Calculations on Pb2S3Sn (space group P-3m1, trigonal) with DFT (PBEsol) yield a length of lattice vector a of 4.136 angstrom, a lattice constant c of 10.13 angstrom, a ρ of 6.960 g/cm³ and an average nearest-neighbor distance of 2.913 angstrom.
As measured, CdTe (F-43m) has a = 6.483 Å (300 K) and a density of 5.854 g/cm³ (zincblende). With DFT (PBEsol), we obtain for sphalerite-type CdTe a length of lattice vector a of 6.492 angstrom, a ρ of 5.826 g/cm³, an average nearest-neighbor distance of 2.811 angstrom, a minimum first-shell coordination distance d_min of Te of 2.811 angstrom and a longest Te–neighbour distance in the first coordination sphere of 2.811 angstrom.
Calculations on a sheet of Sb2Se2Te (two layers, parallel, Se over Te) with PBE+D3(BJ) yield a length of lattice vector a of 4.079 angstrom, an average nearest-neighbor distance of 2.905 angstrom, a height difference Δz between the highest and lowest atoms of 17.58 angstrom and a spacing d between monolayer centers in the bilayer of 10.59 angstrom.
Experiment gives SeZn (F-43m) at ambient pressure a = 5.669 Å (300 K) and a density of 5.27 g/cm³ (300 K). Calculations on zinc blende SeZn (at p = 1 GPa) with DFT (PBEsol) yield a length of lattice vector a of 5.602 angstrom, a ρ of 5.453 g/cm³, an average nearest-neighbor distance of 2.426 angstrom, a minimum first-shell coordination distance d_min of Zn of 2.426 angstrom, a longest Zn–neighbour distance in the first coordination sphere of 2.426 angstrom and a dilatation ΔV/V of -1.460 %.
As measured, AuGa2 (Fm-3m) has a = 6.075 Å (fluorite type). With DFT (PBEsol), we obtain for fluorite-type AuGa2 a length of lattice vector a of 6.086 angstrom, a ρ of 9.914 g/cm³, an average nearest-neighbor distance of 2.635 angstrom and a mean bond length at the Ga site for 4-fold coordination of 2.635 angstrom.
With DFT (r2SCAN), we obtain for As2BGa (space group P-4m2, tetragonal) (-1.2% biaxial strain parallel to (001)) a length of lattice vector a of 3.617 angstrom, a lattice constant c of 5.402 angstrom, a ρ of 5.412 g/cm³, an average nearest-neighbor distance of 2.204 angstrom, a minimum first-shell coordination distance d_min of Ga of 2.381 angstrom and a longest Ga–neighbour distance in the first coordination sphere of 2.381 angstrom.
With DFT (PBEsol), we obtain for IrNa4O6Ru (space group C2, monoclinic) (at p = 2 GPa) a length of lattice vector a of 5.397 angstrom, a cell length b of 9.342 angstrom, a lattice constant c of 5.542 angstrom, a ρ of 6.060 g/cm³, an average nearest-neighbor distance of 2.095 angstrom and a minimum first-shell coordination distance d_min of Ir of 2.038 angstrom.
Calculations on AlAsBN (space group R3m, rhombohedral) with DFT (PBEsol) yield a length of lattice vector a of 3.251 angstrom, a lattice constant c of 16.25 angstrom, a ρ of 4.243 g/cm³, an average nearest-neighbor distance of 1.791 angstrom, a minimum first-shell coordination distance d_min of N of 1.581 angstrom and a longest N–neighbour distance in the first coordination sphere of 1.581 angstrom.
In the lab, NbP (I41md) shows a = 3.325, c = 11.38 Å (NbP type, room-temperature phase) and a density of 6.5 g/cm³ (tetragonal, 298 K). With DFT (PBEsol), we obtain for NbP (space group I41md, tetragonal) a length of lattice vector a of 3.316 angstrom, a lattice constant c of 11.30 angstrom, a ρ of 6.619 g/cm³, an average nearest-neighbor distance of 2.517 angstrom and a mean bond length at the Nb site for 6-fold coordination of 2.521 angstrom.
With DFT (PBEsol), we obtain for AlN2Sc (space group P3m1, trigonal) (-1.2% biaxial strain parallel to (0001)) a length of lattice vector a of 3.287 angstrom, a lattice constant c of 5.203 angstrom, a ρ of 3.409 g/cm³, an average nearest-neighbor distance of 1.935 angstrom, a minimum first-shell coordination distance d_min of Al of 1.882 angstrom and a longest Al–neighbour distance in the first coordination sphere of 1.965 angstrom.
Calculations on BeCdSSe (space group P3m1, trigonal) (-3.6% biaxial strain parallel to (0001)) with DFT (PBEsol) yield a length of lattice vector a of 3.661 angstrom, a lattice constant c of 6.705 angstrom, a ρ of 4.959 g/cm³, an average nearest-neighbor distance of 2.262 angstrom, a minimum first-shell coordination distance d_min of Be of 2.189 angstrom and a longest Be–neighbour distance in the first coordination sphere of 2.202 angstrom.
With DFT (r2SCAN), we obtain for Hf3N8Nb5 (space group Amm2, orthorhombic) a length of lattice vector a of 4.435 angstrom, a cell length b of 6.333 angstrom, a lattice constant c of 12.64 angstrom, a ρ of 10.40 g/cm³, an average nearest-neighbor distance of 2.182 angstrom and a mean bond length at the N site for 6-fold coordination of 2.236 angstrom.
With DFT (r2SCAN), we obtain for GeSi (space group R-3m, rhombohedral) a length of lattice vector a of 3.923 angstrom, a lattice constant c of 19.23 angstrom, a ρ of 3.915 g/cm³ and an average nearest-neighbor distance of 2.393 angstrom.
With PBE+D3(BJ), we obtain for MoSeTe (space group R3m, rhombohedral) a length of lattice vector a of 3.395 angstrom, a lattice constant c of 19.72 angstrom, a ρ of 7.655 g/cm³ and an average nearest-neighbor distance of 2.597 angstrom.
Calculations on substitutional Ta on the Hf site in FeB-type HfSi (space group Pnma, orthorhombic) (1 of 16 replaced) with DFT (r2SCAN) yield a length of lattice vector a of 6.845 angstrom, a cell length b of 3.763 angstrom, a lattice constant c of 5.214 angstrom, an average distance from the dopant site to its 7 nearest neighbors of 2.713 angstrom and a relative change in mean atomic volume of -0.820 %.
With DFT (PBEsol), we obtain for AgCu2Ni (space group P4/mmm, tetragonal) a length of lattice vector a of 3.720 angstrom, a lattice constant c of 3.584 angstrom, a ρ of 9.835 g/cm³ and an average nearest-neighbor distance of 2.583 angstrom.
When Pt2Si (I4/mmm) at ambient pressure is measured, a = 3.933, c = 5.91 Å. When Pt2Si (α, ZrH2 type, I4/mmm) at ambient pressure is measured, the density is 15.196 g/cm³ (at 34 at.% Si, X-ray density). With DFT (r2SCAN), we obtain for tetragonal Pt2Si (at p = 5 GPa) a length of lattice vector a of 3.926 angstrom, a lattice constant c of 5.899 angstrom, a ρ of 15.28 g/cm³, an average nearest-neighbor distance of 2.455 angstrom, a minimum first-shell coordination distance d_min of Si of 2.455 angstrom and a longest Si–neighbour distance in the first coordination sphere of 2.455 angstrom.
In the lab, Cu3TaTe4 (P-43m) shows a = 5.928 Å (powder, X-ray diffraction). With DFT (PBEsol), we obtain for sulvanite-type Cu3TaTe4 a length of lattice vector a of 5.863 angstrom, a ρ of 7.269 g/cm³ and an average nearest-neighbor distance of 2.587 angstrom.
Calculations on GaInSe2 (space group I222, orthorhombic) (+3.6% biaxial strain parallel to (001)) with DFT (r2SCAN) yield a length of lattice vector a of 6.795 angstrom, a cell length b of 8.227 angstrom, a lattice constant c of 7.815 angstrom, a ρ of 5.207 g/cm³, an average nearest-neighbor distance of 2.702 angstrom and a minimum first-shell coordination distance d_min of Ga of 2.453 angstrom.
As measured, NZr (NaCl type, Fm-3m) at ambient pressure has a density of 7.349 g/cm³ (X-ray density). As measured, NZr (fcc, Fm-3m) at ambient pressure has a = 4.577 Å. With DFT (PBEsol), we obtain for rock salt NZr (space group Fm-3m, cubic) (at p = 16 GPa) a length of lattice vector a of 4.473 angstrom, a ρ of 7.812 g/cm³, an average nearest-neighbor distance of 2.236 angstrom, a minimum first-shell coordination distance d_min of N of 2.236 angstrom, a longest N–neighbour distance in the first coordination sphere of 2.236 angstrom and a dilatation ΔV/V of -5.167 %.
Measurements on unstrained MgCO3 (R-3c) find a density of 3.009 g/cm³ (298 K, X-ray). Measurements on unstrained MgCO3 (calcite type, R-3c) find a = 4.635, c = 15.034 Å (300 K, hexagonal setting, energy-dispersive powder XRD). With DFT (PBEsol), we obtain for magnesite (MgCO3) (space group R-3c) (-1% biaxial strain in the (0001) plane) a length of lattice vector a of 4.602 angstrom, a lattice constant c of 15.01 angstrom, a ρ of 3.052 g/cm³, an average nearest-neighbor distance of 1.450 angstrom, a minimum first-shell coordination distance d_min of C of 1.291 angstrom and a longest C–neighbour distance in the first coordination sphere of 1.291 angstrom.
In the lab, TeZn (cubic, F-43m) at ambient pressure shows a density of 5.51 g/cm³ (298 K). In the lab, TeZn (zincblende, F-43m) at ambient pressure shows a = 6.09 Å (300 K). With DFT (PBEsol), we obtain for sphalerite TeZn (at p = 1.5 GPa) a length of lattice vector a of 6.013 angstrom, a ρ of 5.895 g/cm³, an average nearest-neighbor distance of 2.604 angstrom, a minimum first-shell coordination distance d_min of Te of 2.604 angstrom, a longest Te–neighbour distance in the first coordination sphere of 2.604 angstrom and a dilatation ΔV/V of -2.703 %.
Calculations on MgZnO2 (space group R3m) (+2.25% uniaxial strain along [11-20]) with DFT (PBEsol) yield a length of lattice vector a of 3.219 angstrom, a lattice constant c of 15.63 angstrom, a ρ of 4.251 g/cm³, an average nearest-neighbor distance of 1.970 angstrom, a minimum first-shell coordination distance d_min of Zn of 1.970 angstrom and a longest Zn–neighbour distance in the first coordination sphere of 1.989 angstrom.
Calculations on Si5C2Ge3 (space group Cm) with DFT (PBEsol) yield a length of lattice vector a of 11.67 angstrom, a cell length b of 3.525 angstrom, a lattice constant c of 8.882 angstrom, a ρ of 3.965 g/cm³, an average nearest-neighbor distance of 2.096 angstrom and a β (conventional cell) of 118.7 deg.